DFT results

CrTaO4 in P2/c
functional: r2SCAN
crystal density: 7.71 g cm⁻³
ΔE vs. competing phases: -20 meV per atom
atomization energy per atom: 6.64 eV/atom

VSnF₂ in C2/m
functional: r2SCAN+U+rVV10
magnetic moment per atom: 0.0 μB/atom

KRb₃Cs₂H₆ in C2/m
functional: r2SCAN+rVV10
electron effective mass along the b axis: 0.47 m0
conduction-band effective mass at 29° from [101]: 0.59 m0
conduction-band effective mass at 12° from [101̄]: 0.64 m0

Hf2TaZn6 in P6/mmm
functional: r2SCAN
Vzz at the Hf nucleus: -35.9 ×10²¹ V/m²
Hf quadrupolar asymmetry parameter ηQ: 0.00
modulus of the hafnium nuclear quadrupole coupling e²Qq/h: 2921 MHz
highest Hf NQR frequency: 626 MHz
Vzz at the Ta nucleus: -39.0 ×10²¹ V/m²
Ta quadrupolar asymmetry parameter ηQ: 0.00

CuRbO in I4/mmm
functional: r2SCAN
E above hull: 0.0 meV per atom
atomization energy per atom: 3.55 eV/atom
crystal density: 4.19 g cm⁻³

YRu2AlC in Cmcm
functional: r2SCAN
Vzz at the Y nucleus: 1.80 ×10²¹ V/m²
Y quadrupolar asymmetry parameter ηQ: 0.21
Vzz at the Ru nucleus: -4.75 ×10²¹ V/m²
Ru quadrupolar asymmetry parameter ηQ: 0.66
modulus of the ruthenium nuclear quadrupole coupling e²Qq/h: 52.8 MHz
highest Ru NQR frequency: 14.8 MHz

AlGa₃N₄ in I4̄2m, +2.4% biaxial strain parallel to (001), zero out-of-plane strain
functional: HSE06
theoretical Eg^dir: 3.216 eV
experiment: AlGa3N4 (alloy, P63mc): band gap 3.95 eV (film, 106 nm, 300 K, spectroscopic ellipsometry)

Ti₃N in R3̄c
functional: r2SCAN
C_abs/V of a small sphere in water (400–700 nm): 15 μm²/μm³
C_abs/V of a small sphere in water (700–1350 nm): 4.5 μm²/μm³

C14 Zn₂Ti in P6₃/mmc
functional: r2SCAN
maximum local magnetic moment: 1.09 μB
magnetic polarization J: 0.36 T
absolute value of the spin polarization at EF: 5 %
lowest energy among non-FM spin configurations, referenced to FM: 51 meV per magnetic atom

amorphous Sb48Ge17Te35
functional: r2SCAN+rVV10
remark: a learned potential made the glass; this method failed its lab check; its conductivities tend to be low
vibrational thermal conductivity at 100 K in the Allen–Feldman model: 0.149 W/(m·K)
vibrational thermal conductivity at 150 K in the Allen–Feldman model: 0.155 W/(m·K)
vibrational thermal conductivity at 200 K in the Allen–Feldman model: 0.157 W/(m·K)
vibrational thermal conductivity at 250 K in the Allen–Feldman model: 0.158 W/(m·K)
vibrational thermal conductivity at 400 K in the Allen–Feldman model: 0.159 W/(m·K)
vibrational thermal conductivity at 500 K in the Allen–Feldman model: 0.159 W/(m·K)

Sc5Ni2Te2 in Pnma
functional: r2SCAN
shear modulus G: 41.5 GPa
Young's modulus: 105 GPa
Poisson's ratio ν: 0.27
crystal density: 5.26 g cm⁻³
bulk modulus: 76.1 GPa
universal anisotropy index A^U: 0.23

La2Bi7O14 in P1
functional: r2SCAN+rVV10
shear modulus G: 20.2 GPa
Young's modulus: 52.5 GPa
Poisson's ratio ν: 0.30
crystal density: 8.23 g cm⁻³
bulk modulus: 39.4 GPa
universal anisotropy index A^U: 2.3

Pt₄Pd₃Co in I4/mmm
functional: r2SCAN
modulus of the Co atomic spin moment with SO coupling: 2.33 μB
modulus of the Pt atomic spin moment with SO coupling: 0.35 μB
total spin magnetic moment with spin-orbit coupling: 4.54 μB per formula unit

PtTe in R-3m, +1.6% biaxial strain in the (0001) plane
functional: r2SCAN+D3(BJ)
lowest Γ-point phonon frequency excluding acoustic modes (imaginary reported as negative): 85.06 cm^-1

InLiRbCsH₆ in P3m1, ε_biax = -1.6% in the (0001) plane
functional: PBEsol
lowest Γ-point phonon frequency excluding acoustic modes (imaginary reported as negative): 47.60 cm^-1
direction-averaged optical dielectric constant: 3.853
directionally averaged long-wavelength refractive index: 1.963
birefringence Δn (ne − no): 0.080

Ta₂Si in I4/mcm, ε_biax = -1.2% in the (110) plane
functional: PBEsol
volume per atom: 16 Å3/atom